compound  symmetry  measured  functional  ν_H  longitudinal acoustic velocity (polycrystalline average) [km s⁻¹]  aggregate shear-wave velocity V_S [km s⁻¹]  Debye temperature from elastic constants [K]
NbIrAgPt  Pmmm  -  PBEsol  0.372  4.649  2.098  282.5
LiNbRhIn  F4̄3m  -  HSE06  0.294  5.468  2.954  393.6
B1 cesium bromide  -  CsBr (CsCl type, Pm-3m): longitudinal speed of sound = 2.478 km/s (single crystal, 298 K, Hill average of single-crystal constants, ultrasonic pulse), transverse speed of sound = 1.408 km/s (single crystal, 298 K, Hill average of single-crystal constants, ultrasonic pulse); CsBr (Pm-3m): Poisson's ratio = 0.27 (isotropic value compiled from measured elastic data), Debye temperature = 149 K (from elastic constants, ultrasonic elastic constants at low temperature)  LDA  0.327  2.488  1.261  119.6
ZrCuIn  F4̄3m  -  LDA  0.276  5.115  2.846  354.9
TiMoCo₆  Fm3̄m  -  vdW-DF2  0.261  6.496  3.693  531.3
TaIrCu4  F-43m  -  PBEsol  0.314  5.162  2.689  386.8
V₇Cu  Im3̄m  -  PBEsol  0.370  6.274  2.848  409.8
rock salt strontia  -  Poisson's ratio = 0.212 (rock salt, single crystal, 300 K, Hill average from single-crystal constants, ultrasonic pulse), longitudinal speed of sound = 5.817 km/s (rock salt, single crystal, 298 K, Hill average from single-crystal constants, ultrasonic pulse), transverse speed of sound = 3.49 km/s (240 K, Hill average of single-crystal elastic constants), Debye temperature = 438.1 K (rock salt, 298 K, from elastic constants, Hill average of single-crystal elastic constants, ultrasonic pulse)  PBEsol  0.238  5.827  3.415  440.1
PbWO₃  Pm3̄m  -  vdW-DF3-opt1  0.410  4.875  1.906  275.2